| crystal | symmetry | system | functional | remark | result | measured |
|---|---|---|---|---|---|---|
| Br8Cu2KOs | P-1 | - | r²SCAN+U+rVV10 | - | energy above hull 45 meV/atom; density 4.74 g/cm³; formation energy with spin-orbit coupling -0.595 eV/atom | - |
| O4VZr | P2/c | j: 1.2, double counting: following, bands: pbesol, kelvin: 600 | PBEsol+DMFT at 600 K with J = 1.2 eV, paramagnetic | - | paramagnet's gap by DMFT 0.0 eV; paramagnet's largest lasting local moment along one axis by DMFT 1.09 μB; largest instantaneous local moment along one axis by DMFT 1.66 μB | - |
| CmAs | Fm-3m | - | r²SCAN+rVV10 | - | band centre from the Fermi level (filled shells, As 4p) -2.36 eV | - |
| zirconium(IV) nitride | Pnma | - | HSE06 | - | formation energy -1.69 eV per atom | - |
| Ce2N4Pu | Pbam | - | r2SCAN | - | magnetic moment 0.57 μB per atom | - |
| Cl8SnSr3 | I4/mmm | - | r²SCAN+rVV10 | - | electron density of states mass 3.4 m_e; effective density of conduction states at 300 K 1.6e+20 per cm³; distance to the next conduction band 0.25 eV; hole mass 1.6 m_e; hole density of states mass 2.8 m_e; effective density of valence states at 300 K 1.2e+20 per cm³ | - |
| F3OSb | P-1 | - | r²SCAN+rVV10 | - | hole mass (at 17° from a) 5.5 m_e; hole mass (at 9° from b) 19 m_e | - |
| Co6MnTi5 | Cmmm | - | r2SCAN | - | formation energy -0.40 eV per atom | - |
| Li2Rh | P6/mmm | - | r2SCAN | - | nearest neighbours (Li–Li) 2.44 Å; nearest neighbours (Rh–Rh) 2.44 Å | - |
| FeTa3S6 | P6322 | (0001) surface, ending in half a plane of Fe over 3 S | r2SCAN | - | outer atoms move out from slab middle (Fe) -0.40 Å | - |
| Fm-3m Cu(100) on Pnnm RuAs2(101) | - | - | r²SCAN+rVV10 | this method failed a lab check: work of separation | work of separation 2.70 J/m² | - |
| BaCl6U | R-3 | - | r²SCAN+U | - | formation energy -2.38 eV per atom | - |
| YPt2Sn | P63/mmc | (11-20) surface | r2SCAN | - | work function 4.10 eV | - |
| NaCa2LaSe4 | P2/m | - | r²SCAN+rVV10 | - | mean Bader charge (Na) 0.86 e; mean Bader charge (Ca) 1.50 e; mean Bader charge (La) 1.85 e; mean Bader charge (Se) -1.43 e | - |
| BaCa3Ge8 | R32 | - | PBEsol | - | lowest optical phonon at the zone centre (negative if imaginary) -38.78 cm⁻¹ | - |
| Cs2NaTlF6 | Fm-3m | at 300 K | r2SCAN | - | cubic forces at classical thermal displacements percent of harmonic 29; four phonon percent of heat carrying phonons scattering 13; tunnelling percent of conductivity 21 | - |
| Ga2GeSe | I-42d | point defect Pr_Ga, growth conditions most conducive to defect formation | r²SCAN with HSE06 band edges | - | formation energy with Fermi level in mid gap 2.87 eV | - |
| AgF2Rb | R-3m | - | BEEF-vdW | - | lowest optical phonon at the zone centre (negative if imaginary) 63.05 cm⁻¹ | - |
| Cs2GaLi3O4 | Ibam | - | r2SCAN | - | electronic permittivity 3.22; ionic permittivity 8.57; refractive index 1.79; birefringence 0.032; reflectance below the gap 0.081; electronic polarisability 15.1 Å³ per formula unit | - |
| SSe2TeZn4 | I-42m | - | HSE06 | - | theoretical least direct gap 2.41 eV | - |
| Fe4P4Sc3 | Immm | - | r2SCAN | - | shear modulus 71.5 GPa; Young's modulus 176 GPa; Poisson ratio 0.23; density 5.21 g/cm³; hydrostatic bulk modulus 97.2 GPa; universal anisotropy index 1.9 | - |
| In6Zr | Fm-3m | point defect H_i^{0}, In-rich environment, 28 atoms per supercell | HSE06 | doubtful: it includes the strain energy of another functional's geometry | formation energy 0.63 eV | - |
| HgMo6S8 Chevrel phase | - | - | r2SCAN | - | formation energy -0.74 eV per atom | - |
| chalcopyrite AsGa2P | - | point defect As_i | r²SCAN with HSE06 band edges | - | unpaired electrons (charge +1) 0.00; unpaired electrons (charge 0) 1; unpaired electrons (charge -1) 0.00 | - |
| interface of CaHf0.75Sn0.25O3 with Sr0.5Ca0.5Zr0.75Ti0.25O3, strained to NdScO3 (001) | - | - | a dielectric-dependent hybrid + SOC | this method failed a lab check: barrier for electrons | electron barrier from the first layer into the second -1.483 eV | - |
| BaRu4Ge4 | I4/m | - | r2SCAN | - | unscreened plasma energy of free electrons 3.39 eV; lowest plasmon 13.78 eV; sunlight absorbed by an opaque piece 47 %; daylight through a 10 nm film 26 %; width of hyperbolic range 0.00 eV; mean interband ε2 from 800 to 2500 nm 30 | - |
| W3Ti/SiO2 interface | - | - | r²SCAN with HSE06 band edges | a learned potential made the glass; doubtful | hole barrier 5.324 eV | - |
| (0001)-oriented MoS8W3 surface | P-6m2 | S termination above W, S, S, W, S, S and W, from the bulk band edges | HSE06 | - | surface ionization energy 5.50 eV | - |
| AgCsF3 | I4/mcm | - | r2SCAN | without LO-TO splitting | highest zone-center phonon 435 cm⁻¹ | highest zone-centre phonon = 477 cm⁻¹ (tetragonal distorted perovskite, powder, 300 K, Raman) |
| Fe7Ir | I4/mmm | - | r2SCAN | - | states at the Fermi level 0.59 per eV per atom | - |
| PrNbO4 | C2/c | at 300 K | r2SCAN | - | lattice thermal conductivity 3.6 W/(m K); isotopically pure lattice thermal conductivity 3.6 W/(m K); lattice thermal conductivity in 100 nm grains 3.0 W/(m K); lattice thermal diffusivity 1.6 mm²/s; isochoric heat capacity 2.33 MJ/(m³ K); heat capacity weighted anharmonic linewidth percent of frequency 2.8 | - |
| ScPd2Zn2 | P-3m1 | - | SCAN+rVV10 | doubtful: the cell isn't fully relaxed | formation energy -0.56 eV per atom | - |